Cu2ZnGaS4 (I-42m, #121) by DFT-r2SCAN => EFG V_zz (Cu) 0.74 ×10²¹ V/m², electric field gradient asymmetry η at the copper nucleus 0.00, magnitude of the Cu quadrupole coupling constant 3.95 MHz, max. NQR freq. (Cu) 1.97 MHz, EFG V_zz (Zn) 0.61 ×10²¹ V/m², electric field gradient asymmetry η at the zinc nucleus 0.00
trigonal GST(0001) covered by rhombohedral molybdenum disulfide (0001) by r2SCAN+rVV10 with HSE06 band edges => valence band offset of the film with respect to the substrate -0.905 eV, conduction band offset of the film with respect to the substrate 0.173 eV
Tl2PuBr6 (P-31m, #162) by r2SCAN+rVV10 => mean Tl Bader volume 32.9 Å^3, mean Pu Bader volume 19.3 Å^3, mean Br Bader volume 39.8 Å^3
LaFe4Al (Cmmm, #65) by DFT-r2SCAN => density ρ 6.58 g/cm³
IrPtNiSi3 (R3m, #160) by DFT-PBEsol (remark: without LO-TO splitting) => maximum zone-center phonon frequency (no LO-TO splitting) 419 cm⁻¹
K2VI3F (Immm, #71) by AM05 => net magnetization 0.43 μB per atom
amorphous As49Se51 by r2SCAN+rVV10 (remark: a learned potential made the glass) => density ρ 4.468 g/cm³, tensile modulus 16.971 GPa, mean coordination number 2.487, average bond distance 2.439 angstrom, energy of formation from the elements -0.018 eV atom⁻¹
LaPtGe (I41md) by DFT-r2SCAN => compression modulus 108 GPa [measured: bulk modulus = 144 GPa (tetragonal, non-centrosymmetric ordered alpha-ThSi2 type, 300 K, high-pressure synchrotron powder XRD)]